First-principles data

CeYAg₄In₂ (P4/mmm) | PBEsol | volume 20.9 Å³ per atom
HfTi₃Pd₁₂ (P4/mmm) | r2SCAN | volume 15.0 Å³ per atom
AlGa₄N₃O₃ (Pmm2) | vdW-DF-cx | volume 12.3 Å³ per atom
rutile WO₂ (P4₂/mnm) | PBEsol | volume 11.0 Å³ per atom [expt.: WO2 (P21/c): volume = 11.09 Å³/atom (diffraction)]
ScTe (P4/nmm), without spin polarization | r2SCAN+rVV10 | volume 25.1 Å³ per atom [expt.: ScTe (P63/mmc): volume = 24.71 Å³/atom (293 K, diffraction)]
LTO La₂CuO₄ | SevenNet-0 (machine-learned potential) | volume 14.0 Å³ per atom [expt.: volume = 13.63 Å³/atom (diffraction)]
WRuRhPt (Pmmm) | r2SCAN | volume 14.4 Å³ per atom
Zr₇In (Fm3̄m) | PBEsol | volume 22.0 Å³ per atom
SrRu₂S₆ (P3̄1m) | LDA | volume 18.3 Å³ per atom
InMo₃S₃ (P6₃/m) | r2SCAN | volume 20.8 Å³ per atom
Ba₂₄Bi₁₅NbO₆₄ (R3m) | r2SCAN | volume 18.5 Å³ per atom
marcasite FeTe₂, under 1.5 GPa | PBEsol | volume 20.1 Å³ per atom [expt.: FeTe2 (Pnnm) at ambient pressure: volume = 21.44 Å³/atom (diffraction)]
MnNi5Ga2 (Fmmm) | MACE-MPA-0 (machine-learned potential) (remark: doubtful: it relaxed to a cell whose proportions differ from the given one's by over 8%) | volume 12.0 Å³ per atom
Na2RhO2F (P-3m1) | SOGGA11 | volume 12.1 Å³ per atom
CdNiPtO₄ (P4₁22) | r2SCAN+U | volume 12.1 Å³ per atom
La₅Au (P4/mmm) | BEEF-vdW | volume 34.2 Å³ per atom
TaW₅ (C2/m) | r2SCAN | volume 16.2 Å³ per atom
beta-cristobalite-type GeO₂ (I4̄2d) | PBEsol (remark: doubtful: two programs disagree under PBEsol) | volume 16.1 Å³ per atom [expt.: GeO2 (P42/mnm): volume = 9.20 Å³/atom (diffraction)]
InAl3PAs3 (Pmm2), -3% uniaxial strain along [010] | r2SCAN | volume 23.2 Å³ per atom
Sc₆O₄N (C2) | r2SCAN | volume 12.2 Å³ per atom
cubic AlF₃ | r2SCAN | volume 11.6 Å³ per atom [expt.: AlF3 (R-3c): volume = 10.92 Å³/atom (diffraction)]
MgCdSi₂As₄ (I4̄), -1.2% strain applied along the [110] axis | PBEsol | volume 23.4 Å³ per atom
Cs3Eu2F9 (P-3m1) | r2SCAN+rVV10 | volume 21.6 Å³ per atom
BaAgBiSeS₂ (Pm) | HISS | volume 27.3 Å³ per atom